Task: estimate the LDA result for zincblende magnesium selenide (+1% biaxial strain in the (110) plane).
Answer: volume per atom 25.5 Å³/atom

Q: What does r2SCAN give for ZrV4C4 [I4/m, No. 87]?
A: The electronic density of states near the Fermi level (within about 0.2 eV) is 0.539 states/eV per atom.

Task: estimate the r2SCAN+rVV10 result for trigonal GaPO4 (10-12) deposited on trigonal GeO2 (10-11).
Answer: minimum atom–atom distance between film and substrate 1.77 Å

Task: estimate the HSE06 result for vacancy-mediated aluminum diffusion on the tin sublattice in rutile tin(IV) oxide [P4_2/mnm, No. 136] (5- charge state) (remark: The guest and the vacancy have formal charges of one sign, so they may repel, and be kept together only by the definition).
Answer: E_mig for 3D diffusion 1.89 eV and highest saddle-point energy for solute jumps 1.89 eV

Task: estimate the r2SCAN result for IrCo3 [Cmmm, No. 65].
Answer: volume per atom 12.1 Å³/atom

Task: estimate the r2SCAN result for Au2PtMg6 [P-62m, No. 189].
Answer: imaginary part of the interband dielectric function at 3 eV 6.0 and imaginary part of the interband dielectric function at 5 eV 2.5

Q: What does r2SCAN give for Ba2EuAs2O8 [R-3m, No. 166]?
A: The Eu magnetic moment is 6.84 Bohr magnetons.

Q: What does PBEsol give for TiGe [Cmcm]?
A: The volume per atom is 17.4 Å³/atom.

Task: estimate the r2SCAN+D3(BJ)-ATM result for a neutral N vacancy (site 7 of 7) in YSc5InN7 [Cm] (28-atom cell, from the pure elements).
Answer: energy of formation 4.31 eV

Task: estimate the r2SCAN result for Na2Nb4O11 [Cc].
Answer: stiffness matrix element C46 -2.1 GPa

Task: estimate the r2SCAN result for PdTi3C [Cmcm, No. 63].
Answer: wavelength of the reflectance dip 420 nm and minimum reflectance of the dip 40 %

Q: What does r2SCAN+rVV10 give for amorphous Sn39In24Ga21Zn16 oxide (remark: a learned potential made the glass)?
A: The harmonic heat capacity at 500 K is 0.469 kJ/(kg K) and the harmonic heat capacity at 600 K is 0.484 kJ/(kg K).

Task: estimate the r2SCAN+rVV10 result for rock-salt BaSe [Fm-3m].
Answer: splitting of the top two valence bands 0.00 eV

Task: estimate the r2SCAN+rVV10 result for a (1-10)-oriented AlSi5B23 surface [P1, No. 1] (remark: may be polar).
Answer: specific surface energy 2.05 J/m²

Task: estimate the r2SCAN+SOC result for V2Nb [I4_1/amd, No. 141].
Answer: electronic density of states near the Fermi level (within about 0.4 eV) 1.305 states/eV per atom

Q: What does HSE12 give for GaAlS2Se [Cm] (+0.5% biaxial strain in the (100) plane)?
A: The lowest zone-center optical phonon frequency (negative if imaginary) is 90.88 cm^-1.

Q: What does HSE06 give for WSb2O6 [Pc, No. 7]?
A: The theoretical min. direct gap is 3.05 eV, the theoretical band gap including spin-orbit coupling is 2.93 eV, the volumetric mass density is 6.67 g/cm³ and the energy above the lowest-energy combination of other phases is -4 meV atom⁻¹.
As measured, WSb2O6 (tungstibite, P21212) has a density of 6.9 g/cm³ (single crystal). As measured, WSb2O6 (P-1) has a band gap of 2.42 eV (nanostructure, UV-vis absorption edge of a suspension).

Q: What does WC give for MnMg3O4 [Pmmm, No. 47]?
A: The highest spin moment of any atom is 4.224 Bohr magnetons.

Task: estimate the r2SCAN result for Hf substituting for Zr in ZrPd3Ge2 [Pmc21] (1 in 4).
Answer: electronic density of states near the Fermi level (within about 0.4 eV) 0.513 states/eV per atom

Q: What does r2SCAN give for Ba2AuInO4 [P4/mmm] (remark: has imaginary modes)?
A: The largest imaginary phonon frequency is -61 cm^-1, the max. phonon frequency is 747 cm^-1 and the highest longitudinal-optic mode frequency at the Brillouin zone centre is 692 cm^-1.

Task: estimate the r2SCAN result for RuAl2 [Fddd] (at 300 K).
Answer: phononic part of the thermal conductivity for heat flow along the crystallographic a axis 18 W/mK, b-direction phonon thermal conductivity kph 16 W/mK and κL along c 18 W/mK
As measured, RuAl2 (Fddd) has a thermal conductivity of 13 W/(m K) (polycrystal, 89% dense, 295 K, total conductivity of a poor electrical conductor).

Q: What does r2SCAN+SOC give for WNiF6 [R-3, No. 148]?
A: The highest spin moment of any atom is 1.687 Bohr magnetons and the largest magnitude of the atomic orbital moment μL is 0.242 Bohr magnetons.

Task: estimate the r2SCAN result for Ag2Pt4Pd3 [P3m1, No. 156].
Answer: average Bader charge of Pd 0.03 e, average Bader charge of Pt -0.10 e and average Bader charge of Ag 0.16 e

Q: What does r2SCAN+rVV10 give for NaBrO2·3H2O [P-1]?
A: The stiffness matrix element C11 is 30.6 GPa, the stiffness matrix element C12 is 14.8 GPa, the stiffness matrix element C13 is 18.6 GPa, the stiffness matrix element C22 is 40.6 GPa, the stiffness matrix element C23 is 18.1 GPa and the stiffness matrix element C33 is 34.4 GPa.

Task: estimate the r2SCAN result for hcp Y [P63/mmc].
Answer: mean Y on-site force constant 67 N/m

Task: estimate the r2SCAN+rVV10 result for KReOBr4 [C2/m].
Answer: Re 5d partial density of states at the Fermi level per eV per Re atom 0.28, O 2p partial density of states at the Fermi level per eV per O atom 0.14 and Br 4p partial density of states at the Fermi level per eV per Br atom 0.014

Task: estimate the r2SCAN result for AuPd2Hf2 [Cmcm, No. 63].
Answer: Hf 5d partial density of states at the Fermi level per eV per Hf atom 0.76, Pd 4d partial density of states at the Fermi level per eV per Pd atom 0.10 and Au 5d partial density of states at the Fermi level per eV per Au atom 0.17

Task: estimate the r2SCAN result for Ni3Hf [P6_3/mmc, No. 194].
Answer: DOS at EF with SOC 0.26 per eV per atom and E_coh with spin-orbit coupling 5.42 eV per atom

Q: What does r2SCAN give for InScO3 [R-3, No. 148] (at 600 K)?
A: The median MFP of heat-carrying phonons is 38 nm, the median phonon group velocity (heat-carrying modes) is 3.5 km s⁻¹ and the median relaxation time of heat-carrying phonons is 8.7 ps.

Q: What does r2SCAN give for Cr2LaP2 [I4/mmm, No. 139]?
A: The worst-axis resistivity scaling figure of merit ρ0 × λ is 67.8 ×10⁻¹⁶ Ω m².

Q: What does r2SCAN give for TlMgIO6 [P312]?
A: The hole effective mass in the ab plane is 16 m₀ and the effective mass of holes in the c direction is 2.6 m₀.

Task: estimate the r2SCAN result for AuMoZr6 [I4/mmm, No. 139].
Answer: imaginary part of the interband dielectric function at 0.5 eV 97, imaginary part of the interband dielectric function at 0.75 eV 64, imaginary part of the interband dielectric function at 1 eV 40, imaginary part of the interband dielectric function at 1.25 eV 36, imaginary part of the interband dielectric function at 1.5 eV 31 and imaginary part of the interband dielectric function at 2 eV 26